[DFT (r2SCAN)] Be₅Pd [F4̄3m, No. 216]: calculated band gap = 0.00 eV
[hybrid DFT (HSE06)] NaMg₄P₃ [R3̄m, No. 166]: calculated band gap = 2.04 eV
[LDA (VWN)] InSbGeTe₄ [R3m, No. 160] (remark: doubtful: the gap is so narrow that the bands may be crossed or inverted): calculated band gap = 0.06 eV
[hybrid DFT (HSE06)] MgW₄O₁₂ [P1, No. 1] (remark: The relaxation evened out unequal bonds, which can close an insulator's gap, so this zero is probably false): calculated band gap = 0.00 eV
[hybrid DFT (HSE06)] MoSeS [P3̄m1, No. 164]: calculated band gap = 1.26 eV; vs experimental value: MoSeS (Janus 1H monolayer, P3m1): optical gap = 1.75 eV (monolayer, 77 K, photoluminescence)
[hybrid DFT (HSE06)] La₆O₈Se [R3̄, No. 148]: calculated band gap = 4.48 eV
[PBEsol+D3(BJ)] Hg₃Se₂Cl₂ [I2₁3, No. 199], lattice parameters set to Hg₃Te₂Cl₂ values: calculated band gap = 1.76 eV; vs experimental value: unstrained Hg3Se2Cl2 (I213): band gap = 3.2 eV
[hybrid DFT (HSE06)] CuCd₂TeO₆ [C2/m, No. 12]: calculated band gap = 2.61 eV